DFT results

## Hg2Zn3S2Te3 [R3m]
HSE06 results
calculated band-gap energy: 0.2 eV

## Co1 La6 Zn2 [P-62m]
r2SCAN results
formation enthalpy: -0.1 eV atom⁻¹

## MoO3 [Pc]
r2SCAN and r2SCAN+rVV10 results
remark: signs depend on the cell's orientation
electronic contribution to the Pockels coefficient r62: 1.59 pm/V
electronic contribution to the Pockels coefficient r53: 1.37 pm/V
electronic contribution to the Pockels coefficient r42: 0.37 pm/V
electronic contribution to the Pockels coefficient r11: 1.09 pm/V
electronic contribution to the Pockels coefficient r13: -0.43 pm/V
electronic contribution to the Pockels coefficient r33: 1.23 pm/V

## Ba2 Fe3 O7 [Cmc2₁]
r2SCAN results
volume per atom: 19 Å3/atom

## Ba1 Pb3 Se6 Sr2 [C2/m]
HSE06 results
highest zone-center phonon frequency of the computed cell: 147.3 1/cm

## Au1 Zr1 [P4/mmm], (1 1 0) surface, 10.7 Å film
SCAN+rVV10 results
electron work function: 3.9 eV

## Mn2Pd3O8 [C2/m]
r2SCAN+U results
phonon cut-off frequency ν_max: 646 1/cm
frequency of the uppermost LO branch as q → 0: 646 1/cm
phonon band centre: 370 1/cm
Debye temperature θ_D from the average phonon frequency: 711 K
largest phonon band gap: 28 1/cm
zero-point energy: 68.9 meV per atom

## Sc3AsSe2 [Immm]
r2SCAN+rVV10 results
formation enthalpy: -1.8 eV atom⁻¹

## Pt(001) on top of Ga₂O₃(01−12) (corundum type)
r2SCAN+rVV10 results
remark: this method failed a lab check: a work of adhesion's change between two substrates
work of separation: 1.69 J/m^2
work of adhesion W_ad (at most 2γ_metal): 1.69 J/m^2
contact angle: 109 degrees

## Co2 Mo1 Si2 Ti1 [I-42d]
r2SCAN+rVV10 results
magnetization M: 0.0 μ_B/atom

## Bi3 La2 Sn1 Zn1 [P-4m2]
r2SCAN+rVV10 results
real part of the dielectric function at 633 nm: 7.9
imaginary part of the relative permittivity at 633 nm: 13

## NiBi2 [Pnma]
r2SCAN+rVV10 results
volume per atom: 23 Å3/atom

## ScCo6Ge4Si2 [P6/mmm]
r2SCAN results
volume-normalised absorption cross-section of a small spherical particle in water over 400–700 nm: 12 μm²/μm³
volume-normalised absorption cross-section of a small spherical particle in water over 700–1350 nm: 5.7 μm²/μm³

## Ba4 Bi2 O1 [I4mm], V_Ba, site 4b at 0 0.5 0.16
r2SCAN+rVV10 with HSE06 band edges results
remark: further charges may be stable
(2−/−) CTL above the VBM: 0.09 eV
(2−/−) CTL below the CBM: 0.98 eV

## TaO2F [Cc]
r2SCAN results
density-of-states mass of conduction electrons: 1.9 m_e
electron effective density of states (Nc) at 300 K: 6.4e+19 cm^-3
energy separation to the next conduction band: 0.08 eV
effective mass of holes: 2.0 m_e
m_dh*: 7.4 m_e
N_v at 300 K: 5e+20 cm^-3

## Cd1 Mg3 Te4 [P-43m]
HSE06 results
calculated E_g (direct): 2.702 eV
expt.: Cd1 Mg3 Te4 (alloy, F-43m): band gap = 2.8 eV (film)

## Mg2Ni10As3P [C2], -1.5% biaxial strain in the (010) plane
HSE06 results
volume per atom: 13 Å3/atom

## Al1 N3 Zr4 [P6₃/mmc]
r2SCAN results
incompressibility: 190 GPa

## Ge1 Ir1 Lu1 [Pnma], 193Ir Mössbauer spectrum
r2SCAN results
Ir isomer shift relative to Ir metal: -0.02 mm/s

## K4 Np1 S8 Sm3 [R-3m]
r2SCAN+rVV10 results
N_v at 300 K: 1.1e+20 cm^-3
separation of the two highest valence bands in the VBM spin channel: 0.00 eV
separation of the valence-band edges of the two spin channels: 1.71 eV

## In1 Pt1 Zr6 [Pm-3]
r2SCAN results
C11: 208 GPa
C12: 71.5 GPa
C44: 32.5 GPa

## Al12 Ir7 La2 [P-6]
r2SCAN results
occupation n_5d per La atom: 2.2
barycentre of the filled part of the La 5d band referenced to the Fermi energy: -2.61 eV
occupation n_4f per La atom: 0.2
barycentre of the filled part of the La 4f band referenced to the Fermi energy: -1.81 eV
occupation n_5d per Ir atom: 8.2
barycentre of the filled part of the Ir 5d band referenced to the Fermi energy: -3.07 eV

## C3 Sc2 Sn3 Ti4 [C2/c]
r2SCAN results
calculated fundamental gap including spin–orbit effects: 0.00 eV

## F6 Mg1 Si1 [Fm-3m]
PBEsol results
incompressibility: 92 GPa

## F6 Fe1 Ni1 [R-3]
r2SCAN results
volume per atom: 12 Å3/atom

## Cl6 Hg1 Mn1 Rb2 [Fm-3m]
r2SCAN+U+rVV10 results
density-of-states mass of conduction electrons: 0.31 m_e
electron effective density of states (Nc) at 300 K: 4.4e+18 cm^-3
gap to the next-higher conduction band in the same spin channel: 1.42 eV
effective mass of holes: 0.57 m_e
m_dh*: 1.4 m_e
N_v at 300 K: 3.9e+19 cm^-3

## Al3 Pt1 Sc2 [R-3m]
r2SCAN results
incompressibility: 121 GPa

## Au1 Fe1 Zn6 [P4/mmm]
r2SCAN results
ρλ product along the least favorable axis: 24.1 ×10⁻¹⁶ Ω m²

## FeIn2Te3Se [P1]
r2SCAN+rVV10 results
max. atomic-sphere spin moment m_s: 3.29 μ_B

## Ca1 N2 Ta1 [R-3m], temperature: 300
self-consistent phonons (a learned potential corrected by r2SCAN, on DFT's structure as the potential relaxed it when warm) results
lowest static phonon frequency in the supercell at 300 K (SCPH, r2SCAN-corrected potential): 69 1/cm
lowest static phonon frequency among unit-cell-doubling modes at 300 K from SCPH using an r²SCAN-corrected interatomic potential: 69 1/cm
static frequency of the lowest Γ-point optical phonon at 300 K from SCPH with an r2SCAN-corrected potential: 157 1/cm
degree of anharmonicity at 300 K with zero-point vibrations included (SCPH, ML potential corrected to r2SCAN): 0.23
V(300 K) from SCPH with an ML potential corrected to r²SCAN: 12.15 Å3/atom
SCPH lattice vibrational free energy at 300 K (r2SCAN-corrected machine-learned force field): 34.3 meV per atom

## baddeleyite (ZrO₂), C_O–Ti_Zr pair
PBE0 results
remark: the host may rearrange around C_O–Ti_Zr(+6); C_O–Ti_Zr(+6) may not be converged; C_O(+6) may not be converged
binding energy of the complex (positive if bound) for C_O⁶⁺ + Ti_Zr⁰ -> (C_O-Ti_Zr)⁶⁺: 0.75 eV

## Hf3 S8 Zr1 [R-3m], V_Zr, in the growth that favours it most
r2SCAN+rVV10 with HSE06 band edges results
E_form at the VBM (q = +2): 2.62 eV
E_form at the VBM (q = +1): 3.38 eV
E_form at the VBM (q = 0): 3.63 eV
E_form at the VBM (q = -1): 4.95 eV
E_form at the VBM (q = -2): 5.75 eV
E_form at the VBM (q = -4): 8.47 eV